Neon has no positive first electron affinity: its atomic anion is unbound. The measured first electron affinity of molybdenum is 0.75 eV.